Crystal & Symmetry & System & experimental value & Method & Remark & Result \\
\hline
orthorhombic Sc$_{4}$In$_{2}$AsTe & No. 65 & - & - & PBEsol & - & calculated E$_{gap}$ 0.00 eV \\
Ag2Nb(S2)(P2S6) & Pnma & - & volume 20.92 Å³/atom (diffraction) & optB86b-vdW & - & average volume per atom 21.0 Å^3/atom \\
TlLa2CuSe4 & Cmcm & - & - & r2SCAN+rVV10 & - & calculated smallest valence-to-conduction band separation at the same k-point 1.33 eV; calculated band gap in the presence of spin-orbit coupling 1.10 eV \\
RuNi4Ga5 & P4/mmm & (110) surface, 8.3 Å film & - & r2SCAN & - & nearest-neighbor distance averaged over all atoms 2.454 Å; film thickness t from the outermost nuclear positions 6.562 Å; smallest interatomic separation 2.375 Å \\
WC-type vanadium(III) nitride & - & - & - & r2SCAN & - & critical strain at the ideal tensile strength 32 %; ideal tensile strength along the c axis 132.9 GPa \\
hexagonal indium(II) sulfide (InS) & No. 187 & - & InS (orthorhombic, Pnnm): electron mass 0.4 m_e & r2SCAN+rVV10 & - & CBM effective mass 0.19 mₑ \\
rhombohedral MgGeSn$_{2}$O$_{6}$ & No. 146 & $\mathrm{Pb_{Sn}}$ center (site 2 of 2), substituted fraction x = 1/8 & - & r2SCAN & - & lattice parameter a 5.430 Å; unit cell dimension c 14.62 Å; avg. dopant–NN distance (6 neighbors) 2.205 Å; change in average atomic volume 1.560 % \\
tetragonal Sc$_{2}$MgZn$_{3}$ & No. 123 & - & - & r2SCAN & - & Mg–Zn nearest-neighbor distance 2.86 Å; Sc–Zn nearest-neighbor distance 2.86 Å \\
InSbSe4 & P2/m & - & - & HSE06 with spin–orbit coupling & - & intrinsic carrier conc. (T = 300 K) 2.3e+18 cm⁻³; intrinsic carrier conc. (T = 600 K) 1.9e+19 cm⁻³; intrinsic carrier conc. (T = 900 K) 5.6e+19 cm⁻³ \\
cubic ScCoRuAl & No. 216 & - & - & r2SCAN & - & bulk elastic modulus 131 GPa \\
orthorhombic NbCoB$_{2}$ & No. 62 & - & - & r2SCAN & - & unscreened free-electron (Drude) plasma energy 2.85 eV; smallest principal Drude plasma energy ħω_p 2.15 eV; lowest-energy plasmon 23.08 eV; solar-weighted absorptance of an optically thick sample 43 %; luminous transmittance of a 10 nm thick film 22 %; spectral width of the hyperbolic regime 0.00 eV \\
monoclinic K$_{2}$PbUCl$_{8}$ & No. 10 & - & - & r2SCAN+U shifted to the HSE06 gap & - & refractive index at 589 nm in a direction 36° from the a axis 1.65; refractive index along the b axis at 589 nm 1.74; refractive index at 589 nm at 38° to the c axis 1.75 \\
hexagonal BaCuAs & No. 194 & - & - & r2SCAN+rVV10 & without LO-TO splitting & highest Γ-point phonon frequency 180 cm⁻¹ \\
Nb2AuSn & I4/mmm & - & - & PBEsol with spin–orbit coupling & - & Drude plasma energy 4.4 eV; root-mean-square Fermi velocity 0.61 ×10⁶ m/s; ω$_{log}$ 15 meV; coupling-weighted RMS phonon energy 18 meV; λ⟨ω²⟩ 83 meV²; λ-weighted median phonon energy 15 meV \\
trigonal Ba$_{6}$IrAg & No. 163 & - & - & r2SCAN & - & ΔE$_{f}$ -0.19 eV atom⁻¹ \\
(331)-oriented cubic Co$_{2}$HfGe surface & No. 225 & - & - & r2SCAN & - & WF 4.27 eV \\